Computed values

crystal  space group  case  functional  remark  result  measured
Eu₂F₂P  P-3m1  -  r²SCAN  the magnetic order is undecided  total magnetic moment per atom 2.60 Bohr magnetons per atom  -
defect chalcopyrite CdGa2Se4  I-4  on the lattice of CdAl2Se4  PBEsol+D3(BJ)  -  calculated direct gap Eg,dir 1.385 eV  unstrained CdGa2Se4 (I-4): smallest direct gap = 2.5 eV (photoconductivity)
CGaTi₂ MAX phase  -  -  r²SCAN  -  electrical resistivity at 300 K 14.3 μΩ-cm  -
rock-salt LaSb  -  -3% biaxial strain in the (001) plane, other dimensions held  PBE+D3  -  mean density of states in a window of roughly ±0.2 eV centred on EF 0.170 states/eV per atom; avg. Fermi velocity vF 4.962 10⁵ m/s; isotropically averaged Drude plasma energy 1.821 eV; bare in-plane plasma frequency ωp,ab 1.848 eV; ωp ∥ c 1.766 eV; bulk resistivity × MFP, directional mean 80.06 10⁻¹⁶ Ω m²  -
Zn2Cd2SSeTe2  Pmm2  -  MACE-MPA-0 (machine-learned potential)  -  VRH shear modulus G 17.13 GPa; aggregate Young's modulus Y (VRH) 45.52 GPa; maximum phonon frequency at Γ (simulation cell) 246.0 1/cm; mixing energy relative to Cd₄SSeTe₂ and Zn₄SSeTe₂ in the Pmm2 structure 10.56 meV per atom; νH 0.329; polycrystalline longitudinal sound velocity 3.592 km s⁻¹  -
Al₃AsP₂  I-4m2  -  GFN1-xTB (tight binding)  without LO-TO splitting  highest Γ-point phonon frequency 406 1/cm  -
Cu₂GaInS₄  I-4  -  HSE06  -  calculated smallest direct gap 1.67 eV  -
IInTe  P3m1  -  r2SCAN+rVV10  -  mean atomic volume 39.6 A^3/atom  IInTe (P21/c): volume = 38.96 Å³/atom (diffraction)
TiNbVMo  F-43m  -  GGA-PBE  -  density ρ 7.40 g/cm3; energy above the convex hull of competing phases 53 meV per atom; cohesive energy Ec 6.01 eV per atom; electronic density of states at the Fermi level N(EF) 1.14 per eV per atom  -
Al₂Mg₃N₄  P-3m1  -  r²SCAN  -  density ρ 3.05 g/cm3; energy above the convex hull of competing phases 182 meV per atom; cohesive energy Ec 4.55 eV per atom  Al2Mg3N4 (hexagonal): density = 3.05 g/cm³
BeCu₂Se₄Si  I-4  -  r²SCAN  -  heat of formation -0.51 eV per atom  -
BaCu₂Sr  P6₃mc  element: Cu  r²SCAN  -  avg. screening shift (Cu 2p3/2) 0.16 eV  -